Calculated properties

| Compound | Space group | Case | Functional | Remark | Result | measured |
|---|---|---|---|---|---|---|
| Bi2TaVO8 | I-4m2 | superlattice with 1/1 periodicity | vdW-DF3-opt1 | - | hole effective mass m_h* harmonically averaged over directions 0.797 m_0 | - |
| Sr2GaGeN | P21/m | at 600 kelvin | r²SCAN | - | cutoff frequency for 50% of the phonon heat transport in 100 nm grains 60 cm⁻¹; cutoff frequency for 90% of the phonon heat transport in 100 nm grains 114 cm⁻¹ | - |
| Cs4Y3NpSe8 | R-3m | - | r²SCAN+rVV10 shifted to the HSE06 gap | - | static refractive index n(0) 2.26; electronic dielectric constant 5.12; n(589 nm) 2.46; long-wavelength birefringence 0.123; Δn at 589 nm 0.237; photon energy at which the direct absorption coefficient reaches 1 μm⁻¹ 1.90 eV | - |
| ZnSc2S4 thiospinel | - | F_S defect | HSE06 | - | trap level E_t − E_v (1+/0) 1.55 eV; trap depth E_c − E_t (1+/0) 0.02 eV | - |
| YPS4 | I41/acd | Cr on Y's site, site 8a at 0 0.25 0.38 | r²SCAN with HSE06 band edges | further charges may be stable | emission FWHM at 300 K for hole capture in charge state -1 0.43 eV | - |
| AuPS4 | P-1 | O_S defect, site multiplicity 2, Wyckoff letter i, coordinates 0.19, 0.77, 0.48 | r²SCAN+rVV10 with HSE06 band edges | - | unpaired-electron count n_unp at a net charge of 0 0.00; unpaired-electron count n_unp at a net charge of -1 1 | - |
| Y2SiS | P4/mmm | - | r²SCAN+SOC | - | mean atomic volume 23.2 A^3/atom | - |
| Mn7Fe | Fm-3m | - | r²SCAN | - | modulus of elasticity in shear 70 GPa | - |
| BaTiP2S8 | P-3 | biaxial ε_∥ = +1.5%, (0001) plane | PBEsol+DMFT | - | max. long-lived d moment (PM state) 0.022 μ_B; largest instantaneous d-shell moment m_inst 1.444 μ_B | - |
| RhS2 | Pa-3 | - | r²SCAN | - | 11 component of the elastic stiffness tensor in Voigt notation 191 GPa; 12 component of the elastic stiffness tensor in Voigt notation 106 GPa; 44 component of the elastic stiffness tensor in Voigt notation 51.4 GPa | - |
| ZrVAl6 | P4/mmm | - | r²SCAN | - | smallest aluminum–aluminum separation d_min 2.72 Å; shortest V–Al bond length 2.72 Å; shortest Zr–Al bond length 2.72 Å | - |
| hexagonal hafnium diboride | - | - | MS2 | - | orientation-averaged shear modulus G 258 GPa; isotropic Young's modulus 587 GPa; Poisson's ratio of a randomly oriented polycrystal 0.135; elastic stiffness c11 642 GPa; elastic stiffness c12 69.2 GPa; elastic stiffness c13 135 GPa | shear modulus = 223 GPa (ceramic), Young's modulus = 497 GPa (polycrystal), Poisson's ratio = 0.118 |
| La3Rh2(CN)2N | I4/mmm | - | r²SCAN | - | 11 component of the elastic stiffness tensor in Voigt notation 234 GPa; 12 component of the elastic stiffness tensor in Voigt notation 165 GPa; 13 component of the elastic stiffness tensor in Voigt notation 97.4 GPa; 33 component of the elastic stiffness tensor in Voigt notation 328 GPa; 44 component of the elastic stiffness tensor in Voigt notation 69.8 GPa; 66 component of the elastic stiffness tensor in Voigt notation 131 GPa | - |
| LuScZnIn | I4/mmm | biaxial ε_∥ = -3%, (110) plane | PET-MAD-S 1.6 (machine-learned potential) | - | lowest zone-center optical phonon frequency (negative if imaginary) 62.23 cm⁻¹ | - |
| SiGe3N4O2 | P1 | biaxial ε_∥ = +4.5%, (001) plane | HSE06 | - | mean atomic volume 14.1 A^3/atom | - |
| AgPtCu | P4/nmm | - | PBEsol | - | lowest zone-center optical phonon frequency (negative if imaginary) 65.28 cm⁻¹ | - |
| AgIrCl6 | C2 | - | r²SCAN+rVV10 | - | density of states effective mass of holes 6.9 m_0; effective density of states at the valence band edge at 300 K 4.6e+20 per cm³; energy offset ΔE to the next same-spin valence band 0.02 eV | - |
| wurtzite GaN | P63mc | C on Ga's site next to Sn on Ga's site | HSE06 | - | metastable trap level E_t − E_v (2+/1+) 2.32 eV; metastable trap depth E_c − E_t (2+/1+) 0.88 eV; metastable trap level E_t − E_v (1+/0) 2.02 eV; metastable trap depth E_c − E_t (1+/0) 1.18 eV | - |
| Ta6Nb3Au | P21/m | - | r²SCAN | - | smallest tantalum–tantalum separation d_min 2.75 Å; shortest Ta–Au bond length 2.77 Å; shortest Ta–Nb bond length 2.79 Å | - |
| In3Al4As7 | Cm | O_As defect (site 1 of 7), 1/21 substitution | PBEsol | doubtful: the moment doesn't fit the electron count, so bands are partly filled on this k-mesh | total magnetization of the cell 0.636 μ_B; maximum spin magnetic moment on a single atom 0.062 μ_B | - |
| LiHf36Sn18P17 | P-3m1 | - | r²SCAN | - | mean atomic volume 20.5 A^3/atom | - |
| Ru2Si | P-62m | at the lattice parameters of Co2Si | PBEsol | - | calculated VBM–CBM gap 0.00 eV | - |
| La2TiPt4Sn3 | P-4m2 | - | r²SCAN | - | modulus of the titanium nuclear quadrupole coupling e²Qq/h 4.31 MHz; maximum titanium nuclear quadrupole resonance (NQR) frequency 0.923 MHz | - |
| GaPSeS3 | P1 | F_S defect, lattice site 1a (0.59 0.66 0.74), growth environment most favourable for its incorporation | r²SCAN with HSE06 band edges | - | formation energy E_f of the defect with charge +1 for a Fermi level at the top of the valence band -0.21 eV; formation energy E_f of the defect with charge 0 for a Fermi level at the top of the valence band 1.24 eV; formation energy E_f of the defect with charge -1 for a Fermi level at the top of the valence band 2.87 eV | - |
| film of Al(111) on rock salt-structured HfC(110) | - | - | r²SCAN+rVV10 | - | interlayer distance at the interface 1.96 Å | - |
| a-Hf16.67Si16.67O66.67 (at.%) | - | Zr_Si defect | HSE06 | this method failed its lab check; a learned potential made the glass; the carrier often lies away from the defect | standard deviation of the (0/-1) trap level above E_V among sites 0.24 eV | - |
| Cu5GaSe6 | Fmm2 | - | r²SCAN | - | mean Bader charge on copper atoms 0.49 e; mean Bader charge on gallium atoms 1.04 e; mean Bader charge on selenium atoms -0.58 e | - |
| Zr2Pt2S6TeSe | P1 | - | LDA | doubtful: it includes the strain energy of another functional's geometry | formation energy per atom -1.08 eV per atom | - |
| SrCa2O3 | P-3m1 | Li_Sr defect, under the most favorable growth conditions for the defect | r²SCAN with HSE06 band edges | further charges may be stable | E_form (E_F at midgap) -0.23 eV | - |
| C6H11AlCl2O | P-1 | - | r²SCAN+rVV10 | - | mean atomic volume 10.1 A^3/atom | volume = 10.52 Å³/atom (120 K, diffraction) |
| Cd4MgHgSe5Te | Cm | - | r²SCAN | - | m_e* 0.09 m_0 | - |
| La3CrWO6S3 | P63/m | - | r²SCAN | - | shortest W–O bond length 1.93 Å; shortest Cr–S bond length 2.39 Å; shortest La–O bond length 2.44 Å | - |